Calculated properties

According to DFT-r2SCAN, AlHfRh₄Zn₂ (No. 123) has a bulk resistivity at room temperature of 7.6 μΩ cm.

According to DFT-r2SCAN, BaPdPtSb₂ (No. 139) has a bulk resistivity at room temperature of 36.0 μΩ cm.

According to DFT-r2SCAN, V2WTi2 (R-3m) has a bulk resistivity at room temperature of 55.2 μΩ cm.

At the DFT-r2SCAN level, B20 AlPt shows a bulk resistivity at room temperature of 23.0 μΩ cm. Measurements on AlPt (P213) find a resistivity of 51 μΩ cm (cubic chiral B20 (FeSi type), single crystal, 300 K, electrical transport).

At the DFT-r2SCAN level, rock-salt ZrN (Fm-3m) shows a bulk resistivity at room temperature of 14.4 μΩ cm. Experimentally, it has a resistivity of 21 μΩ cm (fcc).

According to DFT-PBEsol, RuSiTi (No. 107) has a bulk resistivity at room temperature of 65.6 μΩ cm.

According to DFT-r2SCAN, GaNTi₂ (No. 166) has a bulk resistivity at room temperature of 23.8 μΩ cm.

At the DFT-r2SCAN level, WP2 (Cmc21) (+2.25% shear strain between [010] and [100]) shows a bulk resistivity at room temperature of 34.0 μΩ cm.

According to DFT-r2SCAN, AgLuSi (No. 189) has a bulk resistivity at room temperature of 64.0 μΩ cm.

According to DFT-r2SCAN, Al₄GaTi₅ (No. 123) has a bulk resistivity at room temperature of 18.0 μΩ cm.

At the DFT-r2SCAN level, Tb2Au2In (P4/mbm) shows a bulk resistivity at room temperature of 52.0 μΩ cm.

At the DFT-r2SCAN level, PPd₂ (No. 225) (in the Cu₂P lattice) shows a bulk resistivity at room temperature of 13.2 μΩ cm.